We ran r2SCAN meta-GGA on a (111) slab of monoclinic Ca5CuO6 (space group C2/m, No. 12) (terminated by Ca2O2 over CaCuO2) and found that its μ_loc (topmost Cu atoms) is 0.61 μB. We ran an estimate of Ce³⁺'s light (PBEsol ΔSCF and a learned potential's force constants) on orthorhombic Lu2OF4 (space group Pmc21, No. 26) (site: Lu1) and found that its estimated spectral width of each of the two luminescence bands of trivalent cerium at 300 K is 178 meV. We ran r2SCAN meta-GGA on hexagonal Hf3Ir2AuAl3 (space group P-62m, No. 189) and found that its interband ε2 averaged over 800–2500 nm is 20. We ran r²SCAN shifted to the HSE06 gap on tetragonal KAlF4 (space group P4/mbm, No. 127) and found that its static refractive index n(0) is 1.38, its electronic part of the relative permittivity (εel) is 1.92, its n(589 nm) is 1.39, its long-wavelength birefringence is 0.007, its birefringence at 589 nm is 0.007 and its Abbe no. is 140.